First-principles data

tetragonal ZrMg3 [P4/nmm, tetragonal] by DFT-r2SCAN → real part of the dielectric constant at a wavelength of 633 nm -24, Im(ε) at 633 nm 21
cubic Re2Zr4N [Fd-3m, cubic] by DFT-r2SCAN → mean atoms-in-molecules (AIM) charge on Zr 1.42 e, mean atoms-in-molecules (AIM) charge on Re -1.90 e, mean atoms-in-molecules (AIM) charge on N -1.88 e
Sc2SSe2 [Immm], +3% biaxial strain in the (001) plane, other dimensions held by MS0 → computed Eg (direct) 1.736 eV
monoclinic Cu3Ti4Y2N3 [C2/c, monoclinic] by DFT-r2SCAN → Vzz at the Y nucleus 3.56 ×10²¹ V/m², EFG asymmetry (Y) 0.25
Ca7N10 [C2/m] by DFT-r2SCAN → largest local moment 0.29 Bohr magnetons, μ0M 0.00 T
monoclinic triiron aluminide [P2/m, monoclinic] by DFT-r2SCAN → number of electrons in occupied 3d states per Fe atom 6.8, mean energy of the filled iron 3d states measured from the Fermi level -2.52 eV, number of electrons in occupied 3p states per Al atom 2.7, mean energy of the filled aluminum 3p states measured from the Fermi level -4.04 eV
magnesite (magnesium carbonate), Zn dopant on a Mg site (Zn(Mg)), at the chemical potential limit most favorable to the defect by r²SCAN with HSE06 band edges (remark: further charges may be stable) → defect formation energy at mid-gap 0.08 eV
orthorhombic barium manganese fluoride [Cmc2_1, orthorhombic] by rev-vdW-DF2 → spin contribution to the Mn magnetic moment 4.08 Bohr magnetons; vs experimental value: ordered moment = 4.8 μB (for Mn, neutron diffraction)
rhombohedral SrMnS2O8 [R-3, rhombohedral] by r²SCAN+U → number of electrons in occupied 3d states per Mn atom 5.1, occupied Mn 3d band center relative to the valence band maximum -1.92 eV, number of electrons in occupied 3p states per S atom 1.2, occupied S 3p band center relative to the valence band maximum -7.21 eV, number of electrons in occupied 2p states per O atom 4.9, occupied O 2p band center relative to the valence band maximum -3.94 eV
tetragonal yttrium oxytelluride [I4/mmm, tetragonal], O-site vacancy (V(O)) by r²SCAN with HSE06 band edges (remark: further charges may be stable) → unpaired-electron count n_unp at a net charge of +2 0.00, unpaired-electron count n_unp at a net charge of +1 1, unpaired-electron count n_unp at a net charge of 0 0.00
triclinic SnZr3O8 [P-1, triclinic] by DFT-r2SCAN → incompressibility 197 GPa
tetragonal ZnFe4Hf5 [P4/mmm, tetragonal] by PET-OMat-S (machine-learned potential) → incompressibility 144 GPa
rhombohedral Ni17Y2 [R-3m, rhombohedral] by DFT-r2SCAN → μ0M 0.45 T, spin polarisation at the Fermi level -71 %; vs experimental value: Ni17Y2 (P63/mmc): saturation moment per atom = 0.26 μB
monoclinic Mg7Si8O24 [C2/m, monoclinic], calculated at 600 K by DFT-r2SCAN → median velocity of phonons carrying heat along the best-conducting direction 3.6 km s⁻¹, τ_median of heat carriers along the axis of largest κ 0.84 ps
tetragonal GaPt6Pd2 [P4_2/mnm, tetragonal] by DFT-r2SCAN → real part of the dielectric constant at a wavelength of 633 nm -16, Im(ε) at 633 nm 20
tetragonal Sm3Si6N11 [P4bm, tetragonal] by DFT-r2SCAN (remark: signs depend on the cell's orientation) → piezoelectric coefficient d15 -6.5 pC/N, piezoelectric coefficient d31 -0.3 pC/N, piezoelectric coefficient d33 -4.7 pC/N